Ru
Atomic electron affinity: 1.05 eV

Rh
Atomic electron affinity: 1.14 eV

Pd
Atomic electron affinity: 0.56 eV

Ag
Atomic electron affinity: 1.30 eV

Cd
Atomic electron affinity: no stable anion

In
Atomic electron affinity: 0.38 eV

Sn
Atomic electron affinity: 1.11 eV

Sb
Atomic electron affinity: 1.05 eV

Te
Atomic electron affinity: 1.97 eV

I
Atomic electron affinity: 3.06 eV